DFT (r2SCAN) run on Na2AgRhCl6 (space group R3) finished: computed direct band gap = 2.111 eV
hybrid DFT (HSE06) run on CdHgSeTe (space group P-4m2) finished: computed direct band gap = 0.544 eV
v2-sregTM run on strontium hafnate (SrHfO₃) (space group R-3), -1% biaxial strain parallel to (0001) finished: computed direct band gap = 4.726 eV; vs experimental value: SrHfO3 (Pnma): band gap = 6.1 eV (film, spectroscopic ellipsometry)
B3PW91 run on GaAlSTeSe (space group P1), -1.5% biaxial strain in the (100) plane finished: computed direct band gap = 3.190 eV, median of the energy distribution of optical transitions = 6.431 eV
WC run on CdPb₂SSe₂ (space group Imm2) finished: computed direct band gap = 0.970 eV
DFT (r2SCAN) run on Li2YLuS4 (space group I-4m2) finished: computed direct band gap = 2.402 eV
DFT (r2SCAN) run on anatase (titanium dioxide), +2% (100) biaxial strain, out-of-plane dimension fixed finished: computed direct band gap = 2.787 eV; vs experimental value: unstrained TiO2 (anatase, I41/amd): smallest direct gap = 3.5 eV
hybrid DFT (HSE06) run on HfZnN₂ (space group R-3m) finished: computed direct band gap = 3.820 eV
HSEsol run on CdZn2SeTe2 (space group I-4m2), (100) surface, 4.3 Å film finished: computed direct band gap = 2.574 eV
evGW0@r²SCAN run on AlInAs₂ (space group P3m1) finished: computed direct band gap = 1.535 eV
HSE06+D3(BJ) run on 1T-Lu2CCl2 (space group P-3m1) finished: computed direct band gap = 1.793 eV, direction-averaged hole mass mh (harmonic mean) = 0.925 m₀
r²SCAN+SOC run on Fr₂AsOCl₄F (space group I4mm), under uniaxial strain of -2.4% in the [001] direction finished: computed direct band gap = 2.341 eV
hybrid DFT (HSE06) run on B1 yttrium nitride, [001], [110] shear strain component = +2.4% finished: computed direct band gap = 1.481 eV, energy difference ΔE with respect to the unstrained lattice = 3.559 meV/atom, τ = 3.268 GPa; vs experimental value: unstrained YN (Fm-3m): smallest direct gap = 1.45 eV (powder, optical absorption edge)
DFT (LDA) run on ZnSiP2 (space group Pna21) finished: computed direct band gap = 1.384 eV; vs experimental value: ZnSiP2 (chalcopyrite, I-42d): smallest direct gap = 2.98 eV (A transition, pseudodirect material)
DFT (PBEsol) run on ScAl5N6 (space group P3m1), -3% biaxial strain in the (0001) plane finished: computed direct band gap = 2.891 eV
DFT (r2SCAN) run on Na₂SiSeO₆ (space group R3), +1.5% biaxial strain parallel to (11-20) finished: computed direct band gap = 3.651 eV
vdW-DF run on Al₄GaAs₅ (space group I-4m2), under uniaxial strain of -1% in the [110] direction finished: computed direct band gap = 1.697 eV
MS2 run on selenium (Se) (space group C2/m), under 1 GPa finished: computed direct band gap = 0.650 eV; vs experimental value: Se (P3221) at ambient pressure: smallest direct gap = 1.95 eV (at an unstated temperature)
hybrid DFT (HSE06) run on Cd₃Mg₂Te₅ (space group R3m), -2% biaxial strain parallel to (10-10) finished: computed direct band gap = 1.966 eV, energy difference ΔE with respect to the unstrained lattice = 5.253 meV/atom, mean in-plane stress σ∥ (positive = tensile) = -1.216 GPa; vs experimental value: Cd0.6Mg0.4Te (alloy, F-43m): band gap = 2.35 eV (film, 5 K)
r²SCAN0 run on Ti₃HfS₈ (space group R-3m) finished: computed direct band gap = 1.630 eV
hybrid DFT (HSE06) run on Cd3HgSe2Te2 (space group P3m1) finished: computed direct band gap = 0.551 eV
hybrid DFT (HSE06) run on Cu₂AgSbTe₄ (space group I-42m), -0.75% biaxial strain parallel to (110) (remark: doubtful) finished: computed direct band gap = 0.355 eV
hybrid DFT (HSE06) run on PbHfSr₄O₈ (space group P2/m), [001], [010] shear strain component = +6.75% finished: computed direct band gap = 3.444 eV, energy difference ΔE with respect to the unstrained lattice = 14.16 meV/atom, τ = 4.421 GPa
DFT (r2SCAN) run on BiCdO₂Cl (space group P2₁/m) finished: computed direct band gap = 3.574 eV
TASK run on AlNa₂I₃ (space group Immm) finished: computed direct band gap = 2.373 eV
hybrid DFT (HSE06) run on Zn₄BeS₄Te (space group R3m) finished: computed direct band gap = 1.254 eV, direction-averaged hole mass mh (harmonic mean) = 0.313 m₀
hybrid DFT (HSE06) run on Ca4N2ClI (space group P-6m2), at 8 GPa finished: computed direct band gap = 3.487 eV
hybrid DFT (HSE06) run on ZnMg₅O₆ (space group P-6m2), +1% biaxial strain parallel to (11-20) finished: computed direct band gap = 4.528 eV
DD-PBE0 run on C₅H₁₂Cl₂N₄OZn (space group P-1), under 3 GPa finished: computed direct band gap = 7.295 eV
rVV10 run on C5H6O2 (space group P21/c), at 1.5 GPa (remark: doubtful: the cell isn't fully relaxed) finished: computed direct band gap = 2.606 eV
hybrid DFT (HSE06) run on AlGaIn₂N₄ (space group P-42m), -2% biaxial strain parallel to (001) finished: computed direct band gap = 1.926 eV
GW (G0W0@r²SCAN) run on Cd₂CaCs₂S₄ (space group C2/m) finished: computed direct band gap = 3.525 eV